First-principles data

r2SCAN shifted to the HSE06 gap gives GaAlF6 (R-3, No. 148) a photon energy hν at the 1 per micron onset of direct absorption of 9.27 eV, a theoretical excess of the optical onset over the energy gap of 0.34 eV, a photon energy hν at the 10 per micron onset of direct absorption of 9.61 eV, an absorption coefficient at 589 nm from direct transitions of 0.00 per μm and a theoretical maximum power conversion efficiency of a 0.5 μm thick solar cell from direct absorption of 0.0 %.

DFT-r2SCAN gives TiNi4Zn5 (P4/mmm, No. 123) a Ti 3d projected DOS at the Fermi level (states/eV per Ti atom) of 1.11, a Ni 3d projected DOS at the Fermi level (states/eV per Ni atom) of 0.48 and a Zn 3d projected DOS at the Fermi level (states/eV per Zn atom) of 0.013.

DFT-r2SCAN gives Hf3Ti2Zn3 (Immm) a stiffness matrix element C11 of 164 GPa, a stiffness matrix element C12 of 118 GPa, a stiffness matrix element C13 of 81.9 GPa, a stiffness matrix element C22 of 212 GPa, a stiffness matrix element C23 of 32.6 GPa and a stiffness matrix element C33 of 237 GPa.

MACE-MPA-0 (machine-learned potential) predicts that BaPt3 (R-3m, No. 166) has a lowest zone-center optical phonon frequency (negative if imaginary) of 27.84 cm^-1.

DFT-HSE06 gives the (10-1) surface of InAl3N4 (Cm) (ending in N over 2 Al, N and InAlN2, from the bulk band edges) a VBM depth below vacuum of 6.74 eV.

DFT-r2SCAN predicts that KBaAu2H6 (C2/c, No. 15) has a reflectance trough wavelength of 640 nm and a reflectivity at the dip wavelength of 12 %.

r2SCAN+rVV10 gives CsGdTe2 (P63/mmc) a nearest-neighbour bond length d(Gd–Te) of 3.13 Å and a nearest-neighbour bond length d(Cs–Te) of 3.77 Å.

r2SCAN with HSE06 band edges gives CdSe(0001) covered by Eu (remark: this method failed a lab check: a barrier's change between two contacts on one III–V crystal; this method failed a lab check: a barrier's change between two nitrides or other such compounds on Si or Ge) an n-SBH of -0.47 eV and a p-SBH of 1.88 eV.

DFT-r2SCAN gives Ti3Ta2N4 (C2, No. 5) an E_f of -1.59 eV per atom.

r2SCAN shifted to the HSE06 gap + spin-orbit coupling predicts that K7PbBi2B15O30 (R32, No. 155) has a static index of refraction (electronic only) of 1.64, a high-frequency dielectric constant of 2.69, a n at 589 nm of 1.67, a Δn (long-wavelength limit) of 0.016, a Δn at 589 nm of 0.018 and an Abbe number (νd) of 33.

DFT-r2SCAN gives phenacite (Be2SiO4) a stiffness matrix element C11 of 334 GPa, a stiffness matrix element C12 of 141 GPa, a stiffness matrix element C13 of 91.0 GPa, a stiffness matrix element C33 of 403 GPa, a stiffness matrix element C44 of 91.6 GPa and a stiffness matrix element C14 of 0.3 GPa. Experiment gives it a C11 of 341.9 GPa, a C12 of 148 GPa, a C13 of 136 GPa (phenacite, single crystal, 298 K), a C33 of 391 GPa and a C44 of 91.4 GPa (phenacite, single crystal, 298 K).

DFT-r2SCAN gives Cu2MnTe2 (F-43m, No. 216) a Néel temperature of 13 K, a mean-field estimate of the ordering temperature of 57 K and a Curie–Weiss temperature of -225 K.

mBEEF gives Sn5Se7 (P-3m1, No. 164) (remark: doubtful: it includes the strain energy of another functional's geometry) an E_f of -0.29 eV per atom.

r2SCAN+rVV10 gives Ba4Rh2CuZn (P-6m2) a G-modulus of 5.4 GPa, a Young's modulus of 15.0 GPa, a Poisson's ratio of 0.39, a crystal density of 5.19 g cm⁻³, a bulk modulus B of 19.5 GPa and a universal anisotropy index (5G_V/GR + KV/KR − 6) of 16.

DFT-HSE06 predicts that BaMnV2O8 (P-3) has a maximum magnitude of the atomic-sphere moment μ(Mn) of 2.58 μB.

DFT-r2SCAN gives K2ZnZr2F12·6H2O (P21/c) an electron DOS effective mass of 21 mₑ, a CB effective density of states at room temperature of 2.4e+21 cm^-3, an energy difference between the first and second conduction bands of 0.00 eV, an effective mass (holes) of 17 mₑ, a mh* (DOS) of 15 mₑ and a VB effective density of states at room temperature of 1.5e+21 cm^-3.

r2SCAN+rVV10 gives PtGe2(110) [Pnnm] with a V3Sb(110) [Pm-3n] overlayer a W_sep of 4.44 J/m2, a shortest film–substrate distance of 2.39 Å and a Φ(film) − Φ(substrate) of -0.657 eV.

sX-LDA gives Ti4ZrS5Se5 (P3m1, No. 156) a density of states within about 0.4 eV of the Fermi energy of 0.152 states/eV per atom.

HSE06 with spin-orbit coupling where it matters, averaged at 300 K, over all directions predicts that chalcopyrite MgSnP2 has an average hole effective mass (HSE06) of 0.62 mₑ.

r2SCAN-L gives manganese-site cadmium (Cd_{Mn}) (4-fold site) in CuMn5S8 (I-4m2, No. 119) (site fraction 1/10) (remark: doubtful: it includes the strain energy of another functional's geometry) a substitution energy E_sub of 0.65 eV.

DFT-HSE06 gives In8SbAs7 (F-43m, No. 216) a theoretical electronic band gap of 0.15 eV.

DFT-r2SCAN gives TiAgF6 (P-1) (+1% biaxial strain in the (001) plane) (remark: without LO-TO splitting) a highest phonon wavenumber at q = 0 (without LO–TO splitting) of 630 cm^-1.

r2SCAN+U+rVV10 predicts that TlAgVI6 (C2, No. 5) has a principal component of the electric field gradient at the thallium site of 3.96 ×10²¹ V/m², a quadrupole asymmetry parameter for thallium of 0.76, a principal component of the electric field gradient at the silver site of -1.48 ×10²¹ V/m², a quadrupole asymmetry parameter for silver of 0.09, a principal component of the electric field gradient at the vanadium site of -7.32 ×10²¹ V/m² and a quadrupole asymmetry parameter for vanadium of 0.15.

r2SCAN with HSE06 band edges predicts that lanthanum-site magnesium (Mg_{La}) in LaPdSbO6 (P312, No. 149) (Δμ from equilibrium with the host's decomposition products) (remark: further charges may be stable) has a formation energy (charge +1, Fermi level at VBM) of 3.50 eV, a formation energy (charge 0, Fermi level at VBM) of 3.34 eV and a formation energy (charge -1, Fermi level at VBM) of 4.20 eV.

DFT-r2SCAN predicts that BaRuSbO6 (P312, No. 149) (T = 600 K) has a median mean free path of heat-carrying phonons of 10 nm, a median group velocity vg of the heat carriers of 2.6 km/s and a median lifetime of heat-carrying phonons of 4.6 ps.

r2SCAN+DMFT at 600 K with a fixed double counting, paramagnetic gives VFe4Co3Be16 (P-43m, No. 215) (double counting: fixed, bands: r2scan, kelvin: 600) a DMFT-calculated electronic gap of the paramagnet of 0.0 eV, a largest long-time local moment (z component, paramagnetic DMFT) of 0.60 μB and a largest DMFT instantaneous local moment m_inst along the spin quantisation axis of 1.86 μB.

r2SCAN+rVV10 predicts that AgGaSnSe4 (I-4, No. 82) has a nearest-neighbour bond length d(Ga–Se) of 2.41 Å, a nearest-neighbour bond length d(Sn–Se) of 2.56 Å and a nearest-neighbour bond length d(Ag–Se) of 2.64 Å.

DFT-r2SCAN predicts that Li3CaGa2 (Cmcm, No. 63) has an E_f of -0.33 eV per atom.

DFT-r2SCAN gives RbCuO2 (Cmcm) an electron DOS effective mass of 4.6 mₑ, a CB effective density of states at room temperature of 2.5e+20 cm^-3, an energy difference between the first and second conduction bands of 0.00 eV, an effective mass (holes) of 3.0 mₑ, a mh* (DOS) of 8.5 mₑ and a VB effective density of states at room temperature of 6.2e+20 cm^-3.

DFT-r2SCAN predicts that La2Al (Pnma, No. 62) (lattice parameters set to La2Pt values) has a density of states within about 0.4 eV of the Fermi energy of 0.979 states/eV per atom.

r2SCAN+U predicts that Ba2CaCu3O6 (P4/mmm, No. 123) has a largest sphere-integrated spin magnetisation of 0.45 μB.

optB88-vdW predicts that LuSbI6 (C2) has a cell volume per atom of 42.9 Å³ per atom.